Computed values

With r2SCAN, we obtain for Zr4PtSi4 (C2/m) an energy of formation of -1.05 eV per atom.

Calculations on InO (I4/mmm) (temperature: 300) with Boltzmann equation in PET-MAD, on a structure that the potential relaxed and DFT didn't yield a share of the lattice thermal conductivity that is tunnelling between modes at 300 K by the Boltzmann equation in a learned potential of 2 %, a share of the heat-carrying phonons' scattering that is by four-phonon collisions at 300 K by the Boltzmann equation in a learned potential of 8 % and a free path beyond which half of the heat is carried at 300 K by the Boltzmann equation in a learned potential of 51.9 nm.

Calculations on AgTi (I41/amd) with r2SCAN yield a net moment of 0.81 μB per atom.

With PBE, we obtain for the trigonal CdIMnP (11-20) surface (#156) (7.8 Å slab) (remark: doubtful: the cells may differ in a second way, such as a distortion that only some of them made, so their differences needn't come from the stated change) a net moment of 0.74 μB per atom.

With r2SCAN, we obtain for cubic BiRhSc (#216) a volume of 21.9 Å³ per atom.

Calculations on rhombohedral CaCdLi4Sn2 (#166) with SevenNet-0 (machine-learned potential) yield a lowest optical phonon at the zone centre (negative if imaginary) of -31.51 cm⁻¹.

With EAM (force field), we obtain for hexagonal AlAu2Mg (#194) (-2% strain applied along the [0001] axis) a volume of 19.1 Å³ per atom.

With PBEsol, we obtain for Si2GeSn (Pmm2) (+0.75% biaxial strain in the (001) plane) a shear modulus (Hill average) of 43.91 GPa, a Young's modulus (Hill average) of 108.4 GPa, an energy relative to the unstrained cell of 0.897 meV/atom, a mean in-plane stress, positive in tension of 0.859 GPa, a Poisson's ratio (Hill average) of 0.234 and a longitudinal speed of sound in a polycrystal of 5.442 km/s.

With PBEsol, we obtain for monoclinic SSb2Se2 (#11) a static permittivity of 71.2.

With r2SCAN, we obtain for orthorhombic KNOSi (#29) an energy of formation of -1.88 eV per atom.

Calculations on a 2D sheet of S7SeZr4 with PBE yield an ionization potential of 6.30 eV.

With HSE03, we obtain for CdZnSe2 (P3m1) a computed smallest direct gap of 1.601 eV. As measured, CdZnSe2 (alloy, F-43m) has a band gap of 2.1 eV (experimental value quoted from Adachi's 2009 compilation).

With PBEsol, we obtain for CdZn2SeTe2 (I-4m2) a mean electron mass of 0.07 electron masses.

Calculations on trigonal AlB2N2P (#156) (-3% (0001) biaxial strain, out-of-plane dimension fixed) with HSEsol (remark: doubtful: the gap is so narrow that the bands may be crossed or inverted) yield a computed smallest direct gap of 2.450 eV.

Calculations on NiAs-type vanadium phosphide with PBE (remark: doubtful) yield a mean Fermi velocity of 2.376 10⁵ m/s.

With PBEsol, we obtain for tetragonal IrLaSi3 (#107) (under biaxial strain of +1% in the (001) plane) a resistivity from phonons at 300 K (in the basal plane) of 26.84 μΩ cm, a resistivity from phonons at 300 K (along c) of 25.47 μΩ cm, an electron-phonon coupling constant λ of 0.395 and an electrons' mean free path at 300 K of 7.762 nm. When unstrained IrLaSi3 (I4mm) is measured, the electron–phonon coupling constant is 0.41 (by McMillan's formula).

Calculations on Sn2ClF3 (Cmcm) with the Bethe-Salpeter equation (on r²SCAN's bands) yield a binding energy of the lowest singlet exciton by the Bethe-Salpeter equation of 0.388 eV.

Calculations on monoclinic Cl3H4NNb (#11) with r²SCAN+rVV10 yield a density of 2.83 g/cm³, an energy above competing phases of 88 meV/atom and a cohesive energy of 3.67 eV/atom.

Calculations on triclinic Hg3IO2 (#2) with r²SCAN+D4 yield a density of 9.21 g/cm³ and an energy above competing phases of 30 meV/atom.

Calculations on tetragonal CaGe2Pd2 (#129) with r2SCAN yield a net moment of 0.00 μB per atom.

With HSE06, we obtain for orthorhombic BCaLaO4 (#25) a computed band gap of 2.96 eV.

With VASP (PBEsol with hybrid band edges), we obtain for ZnTe doped to 10^16.9 cm⁻³ with arsenic and grown at 600 °C with the anion chemical potential a fraction 0.5 of the way from the anion-poor to the anion-rich limit (remark: in holes, at the solubility limit) a log10 of the doping limit per cm³ of 17.93.

With PBE, we obtain for tetragonal GeMnNi3 (#129) a net moment of 0.00 μB per atom.

With r²SCAN, static, by perturbation theory, we obtain for orthorhombic IMgPZn (#33) a powder's static d of 4.99 pm/V and a static d for like polarisations in the best direction of 7.47 pm/V.

With r²SCAN+U, we obtain for Co2Nb4O13 (P-1) a density of 4.67 g/cm³.

With r2SCAN, we obtain for NaNCO (R3m) a lattice constant a of 3.561 Å, a lattice constant c of 15.07 Å, a density of 1.957 g/cm³, a mean distance to the nearest neighbour of 1.504 Å, a shortest distance from Na to its first shell of neighbours of 2.420 Å and a longest distance from Na to its first shell of neighbours of 2.452 Å. Experiment gives it a = 3.576, c = 15.1 Å and a density of 1.937 g/cm³ (F5_1 type).

Calculations on HfZrSi2 (Pmc21) (-0.8% biaxial strain in the (010) plane) with PBE yield a computed band gap of 0.00 eV.

Calculations on triclinic Br2Cl2GePb (#1) with rev-vdW-DF2 yield a volume of 31.0 Å³ per atom.

With r2SCAN, we obtain for monoclinic Br2Li3N3 (#12) a volume of 16.0 Å³ per atom.

With DD-r²SCANH with spin-orbit coupling, we obtain for tetragonal AsBaNa (#129) an excess of the least direct gap over the band gap by DD-r2SCANH of 0.10 eV.

Calculations on the B19 CdMg (111) surface with PBE yield a surface energy of 0.57 J/m².

Calculations on trigonal Al2Si2Sr (#164) with PBEsol yield a lattice constant a of 4.175 Å, a lattice constant c of 7.324 Å, a density of 2.970 g/cm³ and a mean distance to the nearest neighbour of 2.642 Å. Experiment gives Al2Si2Sr (P-3m1) a = 4.19, c = 7.429 Å (trigonal CaAl2Si2-type, powder XRD).